{"compound": "ScPd2In3", "space_group": "Pmc21, orthorhombic", "method": "r²SCAN", "interband ε_2 at 3 eV": 13, "interband ε_2 at 5 eV": 6.8}
{"compound": "orthorhombic CaVO3", "method": "r²SCAN", "ρλ product [10⁻¹⁶ Ω m²]": 26.9, "(ρλ)_min (best transport axis) [10⁻¹⁶ Ω m²]": 20.9, "resistivity scaling figure of merit ρ_0 × λ (worst axis) [10⁻¹⁶ Ω m²]": 37.0, "degree of current spin polarization (negative when minority-spin dominated) [%]": 100}
{"compound": "Na5VO4F2", "space_group": "Amm2, orthorhombic", "method": "r²SCAN", "average volume per atom [Å³/atom]": 14}
{"compound": "MoB2", "space_group": "P63/mmc, hexagonal", "method": "r²SCAN", "σ_abs/V for a small spherical nanoparticle in water at λ = 400–700 nm [μm²/μm³]": 13, "σ_abs/V for a small spherical nanoparticle in water at λ = 700–1350 nm [μm²/μm³]": 5.7}
{"compound": "amorphous C:H (69 at.% C and 31 at.% H, 1.988 g/cc)", "method": "r²SCAN+rVV10", "remark": "a learned potential made the glass", "pressure P [GPa]": 7.0}
{"compound": "C9H11Cl2NO2", "space_group": "C2/m", "method": "r²SCAN+rVV10", "C44 [GPa]": 6.9, "C55 [GPa]": 6.2, "C66 [GPa]": 2.7, "C15 [GPa]": 0.3, "C25 [GPa]": 2.1, "C35 [GPa]": 4.0}
{"compound": "BaYAgSe3", "space_group": "Cmcm, orthorhombic", "method": "PET-OMAD-S (machine-learned potential)", "formation energy from the elements [eV atom⁻¹]": -1.6}
{"compound": "TlHgAuS2", "space_group": "P2/c, monoclinic", "method": "r²SCAN+rVV10", "occupation n_6s per Tl atom": 1.9, "centroid of the occupied Tl 6s PDOS (E_VBM = 0) [eV]": -4.93, "occupation n_6p per Tl atom": 1.0, "occupation n_5d per Hg atom": 9.9, "centroid of the occupied Hg 5d PDOS (E_VBM = 0) [eV]": -7.03, "occupation n_5d per Au atom": 9.5}
{"compound": "Ag2TlInI4", "space_group": "P2/m, monoclinic", "method": "WC", "theoretical electronic band gap [eV]": 1.5}
{"compound": "langasite-type Sr3Fe3NbSi2O14", "method": "r²SCAN+U", "electron DOS effective mass [m₀]": 6.9, "300 K effective density of conduction-band states N_C [cm⁻³]": 4.5e+20, "energy separation to the next conduction band of the same spin [eV]": 0.00, "spin splitting between the conduction band edges [eV]": 0.12, "m_h* [m₀]": 5.4, "valence band DOS mass [m₀]": 2.8}
{"compound": "YSc2Rh9", "space_group": "R-3m, rhombohedral", "method": "r²SCAN", "spectral extent of optical hyperbolicity [eV]": 0.00, "mean imaginary part of the interband dielectric function from 800 to 2500 nm": 64}
{"compound": "BaFe12O19", "space_group": "P63/mmc", "method": "r²SCAN with spin–orbit coupling", "μ₀M_spin [T]": 0.66, "measured": "saturation magnetisation 0.48 T (magnetoplumbite, 298 K)"}
{"compound": "TiTaMn2", "space_group": "Fm-3m, cubic", "method": "r²SCAN with spin–orbit coupling", "orbital moment μ_L of Ti for spins parallel to the a axis [Bohr magnetons]": -0.015, "orbital moment μ_L of Ta for spins parallel to the a axis [Bohr magnetons]": -0.020, "orbital moment μ_L of Mn for spins parallel to the a axis [Bohr magnetons]": 0.015}
{"compound": "MnRhAs", "space_group": "P-62m", "system": "(10-10) surface, ending in Mn over As", "method": "r²SCAN", "E_vac − E_F [eV]": 4.4}
{"compound": "ordered Sn0.5Ge0.5O2", "space_group": "I41md, tetragonal", "system": "nitrogen substitutional on oxygen, 8b lattice site, (x, y, z) = (0, 0.19, 0.73), growth limit where this defect forms most easily", "method": "r²SCAN with HSE06 band edges", "formation energy (charge +1, Fermi level at VBM) [eV]": 2.40, "formation energy (charge 0, Fermi level at VBM) [eV]": 2.54, "formation energy (charge -1, Fermi level at VBM) [eV]": 4.83}
{"compound": "(101) KSn2Br5 surface", "space_group": "I4/mcm, tetragonal", "system": "terminated by a half layer of Br, with Br and Sn beneath", "method": "r²SCAN+rVV10", "γ_surf [J m⁻²]": 0.2}
{"compound": "MgZr3Ir2NiGa2", "space_group": "Amm2, orthorhombic", "method": "optB88-vdW", "near-Fermi-level density of states (DOS, window half-width ≈ 0.4 eV) [states/eV per atom]": 0.570}
{"compound": "Sr2Pd6BAs", "space_group": "R-3m, rhombohedral", "method": "r²SCAN", "occupation n_4p per As atom": 3.9, "centroid of the occupied As 4p PDOS (E_F = 0) [eV]": -3.76}
{"compound": "Fe3Si", "space_group": "Fm-3m", "system": "+2.4% uniaxial strain along [001], other dimensions held", "method": "PBEsol", "near-Fermi-level density of states (DOS, window half-width ≈ 0.2 eV) [states/eV per atom]": 0.852, "⟨v_F⟩ [10⁵ m/s]": 2.322, "spin polarization near E_F [%]": 2.84, "maximum spin magnetic moment on a single atom [Bohr magnetons]": 2.522, "total energy per atom referenced to zero strain [meV atom⁻¹]": 5.388, "σ (uniaxial, tension positive) [GPa]": 6.868, "measured": "unstrained Fe3Si (DO3 ordered, Fm-3m): ordered moment 1.35 μB (for Fe, polarized neutron diffraction)"}
{"compound": "(100) Na2MgSnSe4 surface", "space_group": "I-4, tetragonal", "system": "10.3 Å thick", "method": "PBEsol", "valence band maximum below the vacuum level [eV]": 5.8}
{"compound": "Sc3IrAl3Ge2", "space_group": "P-62m", "method": "r²SCAN", "DOS at the Fermi level (SOC included) [per eV per atom]": 0.28}
{"compound": "Ga2Al4N5P", "space_group": "P3m1, trigonal", "method": "PET-OMat-S (machine-learned potential)", "Hill shear modulus [GPa]": 87.39, "Hill-averaged Young's modulus [GPa]": 219.8, "C11 [GPa]": 259.4, "C12 [GPa]": 87.19, "C13 [GPa]": 89.77, "C33 [GPa]": 311.5}
{"compound": "Fe3(PO4)2(OH)2", "space_group": "P21/c", "method": "r²SCAN+U", "m_e* [m₀]": 19.00}
{"compound": "KCuPdSe5", "space_group": "P21/m, monoclinic", "method": "r²SCAN", "average Bader volume of K [Å³]": 22.4, "average Bader volume of Cu [Å³]": 14.1, "average Bader volume of Pd [Å³]": 21.0, "average Bader volume of Se [Å³]": 28.4}